{"compound": "rutile GeO2", "space_group": "P42/mnm", "system": "at 12 GPa", "method": "HSE06@PBE", "calculated lowest direct band-gap energy E_dir [eV]": 4.071, "expt.": "GeO2 (rutile, P42/mnm) at ambient pressure: band gap 4.68 eV (10 K, optical absorption)"}